Computed values

AgBBa2Pd6 (R-3m, no. 166)
functional: r²SCAN
states at the Fermi level per eV per atom of its element (Ba 5d): 0.21
states at the Fermi level per eV per atom of its element (Pd 4d): 0.10
states at the Fermi level per eV per atom of its element (Ag 4d): 0.041
states at the Fermi level per eV per atom of its element (B 2p): 0.34

amorphous 82SiO2-12.4Al2O3-5.6CaO (mol%)
functional: r2SCAN+rVV10
remark: a learned potential made the glass
Cahill-Pohl minimum thermal conductivity at 300 K: 1.1 W/(m K)
Cahill-Pohl minimum thermal conductivity at high temperature: 1.2 W/(m K)
longitudinal speed of sound: 5.94 km/s
transverse speed of sound: 3.53 km/s

Ca4PdO6 (R-3c), holes
functional: HSE06 + SOC
highest power factor over relaxation time (300 K): 16 ×10¹⁰ W/(m K² s)
highest power factor over relaxation time (600 K): 19 ×10¹⁰ W/(m K² s)
highest power factor over relaxation time (900 K): 20 ×10¹⁰ W/(m K² s)

Ge4In2Sr3Zn2 (P-3m1, no. 164)
functional: HSE
calculated band gap: 0.00 eV

Cu3SSe2TaTe (Cm, no. 8)
functional: r2SCAN + SOC
undoped Seebeck coefficient with scattering by density of states (900 K): 707 μV/K

Cl6MnPb2 (P42/mnm, no. 136)
functional: r2SCAN+U+rVV10
hole mass (in the ab plane): 3.0 m_e
hole mass (along c): 2.8 m_e

Cl4I2Rb2Se (I4/mmm, no. 139)
functional: r2SCAN+D4
mean electron effective mass: 0.37 m_e

AgInPdPt (F-43m, no. 216)
functional: r²SCAN
plasma frequency: 7.20 eV
rms Fermi velocity: 9.49 ×10⁵ m/s
resistivity times mean free path: 9.32 ×10⁻¹⁶ Ω m²

Y2ScNi (Pnma)
functional: r²SCAN
interband ε2 (0.5 eV): 58
interband ε2 (0.75 eV): 40
interband ε2 (1 eV): 31
interband ε2 (1.25 eV): 25
interband ε2 (1.5 eV): 24
interband ε2 (2 eV): 17

Cl6Cs2Pb (P-3m1, no. 164)
functional: N12
volume: 35.7 Å³/atom
lab value: Cl6Cs2Pb (Fm-3m): volume = 31.38 Å³/atom (diffraction)

NaO6OsY2 (P21/c, no. 14)
functional: r²SCAN
cohesive energy with spin-orbit coupling: 6.07 eV/atom

Zr4AsSe5 (C2/m), -2.4% biaxial strain in the (001) plane
functional: GGA-PBEsol
density of states within about 0.2 eV of the Fermi level: 0.358 states/eV per atom
energy relative to the unstrained cell: 12.60 meV/atom
mean in-plane stress, positive in tension: -3.809 GPa

Al2CS (P-4m2), Er on Al's site, in the growth that favours it most
functional: r2SCAN with HSE06 band edges
formation energy with Fermi level at valence band top (charge +2): 1.92 eV
formation energy with Fermi level at valence band top (charge +1): 2.02 eV
formation energy with Fermi level at valence band top (charge 0): 2.73 eV

full-Heusler Ni2HfSn (Fm-3m), (111) surface, ending in half a plane of Sn over Ni
functional: r²SCAN
tensile surface stress averaged over directions: 2.2 N/m

skutterudite As3Ir
functional: rev-vdW-DF2
elastic constant C33: 259 GPa
elastic constant C44: 80.6 GPa
elastic constant C66: 80.6 GPa

ordered CdGe0.5Si0.5P2 (I-4, no. 82), chromium-on-germanium substitution (Cr(Ge))
functional: r2SCAN with HSE06 band edges
transition level above valence band (+1/0): 0.09 eV
transition level below conduction band (+1/0): 2.00 eV
transition level above valence band (0/-1): 1.18 eV
transition level below conduction band (0/-1): 0.91 eV
transition level above valence band (-1/-2): 1.80 eV
transition level below conduction band (-1/-2): 0.29 eV

AgAl6La2Si4 (R-3m, no. 166)
functional: r²SCAN
electrons per atom (filled shells, La 5d): 2.2
band centre from the Fermi level (filled shells, La 5d): -2.76 eV
electrons per atom (filled shells, La 4f): 0.2
band centre from the Fermi level (filled shells, La 4f): -2.00 eV
electrons per atom (filled shells, Ag 4d): 9.6
band centre from the Fermi level (filled shells, Ag 4d): -6.88 eV

amorphous C46N30Si16B8 at 2.898 g/cm³
functional: r2SCAN+rVV10
remark: a learned potential made the glass; the alloy has partly unmixed
Cahill-Pohl minimum thermal conductivity at 300 K: 1.8 W/(m K)
Cahill-Pohl minimum thermal conductivity at high temperature: 3.2 W/(m K)
longitudinal speed of sound: 11.6 km/s
transverse speed of sound: 6.47 km/s

chalcopyrite MgSiP2 (I-42d), Si 2p3/2 core level
functional: HSE
binding energy from the valence band top: 99.44 eV

OZr3 (R32, no. 155)
functional: r²SCAN
highest phonon frequency: 437 cm-1
mean phonon frequency: 229 cm-1
Debye temperature of the mean phonon frequency: 439 K
widest phonon gap: 132 cm-1
zero point energy: 42.6 meV/atom
isochoric specific heat at 298 K: 0.306 J/(g K)

Ba2RuO5 (P4/mmm)
functional: r²SCAN
resistivity times mean free path along worst axis: 283 ×10⁻¹⁶ Ω m²

Ba2InZn (Fm-3m, no. 225)
functional: r²SCAN
lattice constant a: 8.376 Å
density: 5.141 g/cm³
mean distance to the nearest neighbour: 3.627 Å
shortest distance between two atoms: 3.627 Å

BaHNSr (R3m, no. 160)
functional: r²SCAN
electron density of states mass: 3.1 m_e
effective density of conduction states at 300 K: 1.4e+20 per cm³
distance to the next conduction band: 0.81 eV
hole mass: 4.9 m_e
hole density of states mass: 11 m_e
effective density of valence states at 300 K: 9.4e+20 per cm³

Ca6Ag2In (Immm)
functional: r²SCAN
electrons per atom (filled shells, Ag 4d): 9.9
band centre from the Fermi level (filled shells, Ag 4d): -5.15 eV
electrons per atom (filled shells, In 5s): 1.7
band centre from the Fermi level (filled shells, In 5s): -5.06 eV
electrons per atom (filled shells, In 5p): 3.7
band centre from the Fermi level (filled shells, In 5p): -1.12 eV